DFT results

AgGaTe₂ (I-42d, no. 122) by PET-OMAD-S (machine-learned potential) => GH 17.37 GPa, VRH-averaged elastic modulus E 46.27 GPa, elastic constant C11 61.87 GPa, elastic constant C12 39.32 GPa, elastic constant C13 38.41 GPa, elastic constant C33 57.93 GPa
B11 TiAg by PBEsol => E_form -0.08 eV atom⁻¹; vs expt.: formation enthalpy -3.199 kJ/mol, or -0.01658 eV/atom (powder, direct synthesis calorimetry)